Formula & Symmetry & System & Method & Average volume per atom [Å3/atom] & expt. \\
\hline
Cs₂NaCeF₆ & Fm-3m, #225 & - & DFT (r2SCAN) & 19.5 & - \\
rorisite (CaClF) & P4/nmm & - & DFT (r2SCAN) & 17.1 & volume = 17.23 Å³/atom (diffraction) \\
fcc Ca & Fm-3m, #225 & - & DFT (PBEsol) & 40.6 & volume = 43.93 Å³/atom (298 K, diffraction) \\
alpha-Sn & - & pressure: 2 GPa & DFT (PBE) & 35.4 & Sn (Fd-3m) at ambient pressure: volume = 34.19 Å³/atom (diffraction) \\
Mg₂PtCd₂ & Pn-3m, #224 & - & DFT (r2SCAN) & 23.6 & - \\
Zr3ON2 & P-3m1 & - & DFT (r2SCAN) & 12.1 & - \\
Sr₂AgO₄ & I4/mmm, #139 & - & AM05 & 14.6 & - \\
MgPdF6 & R-3 & - & r²SCAN+rVV10 & 11.6 & volume = 12.06 Å³/atom (diffraction) \\